Simulation summary

compound & space group & case & measured & functional & remark & result \\
\hline
calcium cyanamide (CaCN$_{2}$) & C2/m & - & CaCN2 (trigonal, R-3m): density 2.29 g/cm³ (293 K) & PBEsol & - & lattice constant a 6.343 Å; lattice constant b 3.662 Å; lattice constant c 5.363 Å; density 2.325 g/cm³; mean distance to the nearest neighbour 1.537 Å; mean distance from Ca to its 6 nearest neighbours 2.445 Å \\
KPrS2 & R-3m & +0.8% biaxial strain in the (0001) plane & unstrained KPrS2 (α-NaFeO2 type, R-3m): a = 4.185, c = 21.75 Å (X-ray diffraction) & PBEsol & - & lattice constant a 4.156 Å; lattice constant c 21.60 Å; density 3.764 g/cm³; strain normal to the (0001) plane -0.733 % \\
Na2IrO3 & C2/m & - & a = 5.43, b = 9.4, c = 5.61 Å (single crystal, single-crystal XRD, on the paper's own axes) & r²SCAN0 & - & lattice constant a 5.453 Å; lattice constant b 9.227 Å; lattice constant c 5.532 Å; cell angle β 109.25 degrees \\
ErHCl & - & sheet, parallel-stacked bilayer, Cl on top of Cl & - & rVV10 & - & lattice constant a 3.802 Å; height between the outermost atoms 15.84 Å; spacing of the two layers' centres 9.650 Å \\
ordered GaAs$_{0.4}$Sb$_{0.6}$ & I$\bar{4}$m2 & - & - & HSE06 & - & lattice constant a 4.220 Å; lattice constant c 29.70 Å; density 5.423 g/cm³; mean distance to the nearest neighbour 2.569 Å; shortest distance between two atoms 2.510 Å \\
zinc bromide (ZnBr$_{2}$) & I4$_{1}$/acd & - & a = 11.389, c = 21.773 Å (diffraction) & HSE06 & it relaxed far from the starting structure & lattice constant a 12.547 Å; lattice constant c 21.378 Å \\
211 MAX phase AlTa$_{2}$C & - & substitutional lithium impurity at the tantalum site (Li$_{Ta}$), substituted fraction x = 1/16 & - & r2SCAN & - & lattice constant a 3.077 Å; lattice constant c 13.92 Å; mean distance from the doped site to its 3 nearest neighbours 2.139 Å; change in volume per atom -0.135 % \\
Bi$_{2}$SnHg & Pmmn & - & - & r2SCAN & - & lattice constant a 3.336 Å; lattice constant b 6.204 Å; lattice constant c 11.54 Å; density 10.26 g/cm³; mean distance to the nearest neighbour 3.103 Å \\
SnZnTi$_{6}$ & P4/mmm & -1% axial strain in the [001] direction & - & r2SCAN & - & lattice constant a 4.078 Å; lattice constant c 16.30 Å; density 5.775 g/cm³; mean distance to the nearest neighbour 2.845 Å; shortest distance from Zn to its first shell of neighbours 2.821 Å; longest distance from Zn to its first shell of neighbours 2.884 Å \\
Heusler AlZrPd$_{2}$ & - & - & a = 6.406 Å (polycrystal, powder XRD) & B3LYP & - & lattice constant a 6.497 Å \\
O3-NaCoO2 & R-3m & - & a = 2.889, c = 15.609 Å (O3 three-layer trigonal, single crystal, hexagonal setting, single-crystal diffraction) & PBEsol & - & lattice constant a 2.890 Å; lattice constant c 15.38 Å; density 5.100 g/cm³; mean distance to the nearest neighbour 2.023 Å; shortest distance from Co to its first shell of neighbours 1.925 Å; longest distance from Co to its first shell of neighbours 1.925 Å \\
chromium(II) chloride (CrCl$_{2}$) & Pnnm & - & a = 6.621, b = 5.957, c = 3.48 Å (diffraction, on the paper's own axes) & PBEsol & - & lattice constant a 5.958 Å; lattice constant b 6.497 Å; lattice constant c 3.354 Å \\
C$_{2}$HgN$_{2}$S$_{2}$ & C2/m & - & a = 10.878, b = 4.042, c = 6.435 Å (single crystal, single-crystal diffraction, on the paper's own axes), density 3.71 g/cm³ (monoclinic, 298 K) & HSE06+D3 & - & lattice constant a 10.90 Å; lattice constant b 4.064 Å; lattice constant c 6.566 Å; density 3.631 g/cm³; mean distance to the nearest neighbour 1.481 Å; β of the conventional cell 94.93 ° \\
ZrSn2S2Se4 & P3m1 & -1.2% uniaxial strain along [0001] & - & r²SCAN+D3(BJ) & - & lattice constant a 3.769 Å; lattice constant c 18.11 Å; density 5.284 g/cm³; mean distance to the nearest neighbour 2.646 Å; shortest distance from S to its first shell of neighbours 2.570 Å; longest distance from S to its first shell of neighbours 2.605 Å \\
Mo$_{7}$Ti & Cmmm & ε$_{biax}$ = -2% in the (100) plane & - & r2SCAN & - & lattice constant a 3.201 Å; lattice constant b 4.410 Å; lattice constant c 17.38 Å; density 9.740 g/cm³; mean distance to the nearest neighbour 2.695 Å; shortest distance from Mo to its first shell of neighbours 2.688 Å \\
ordered CuBS$_{0.5}$Se$_{1.5}$ & C2 & substitutional tellurium impurity at the sulfur site (Te$_{S}$), substituted fraction x = 1/4 & - & r2SCAN & - & lattice constant a 10.90 Å; lattice constant b 5.287 Å; lattice constant c 5.241 Å; mean distance from the doped site to its 2 nearest neighbours 2.237 Å; change in volume per atom 2.949 % \\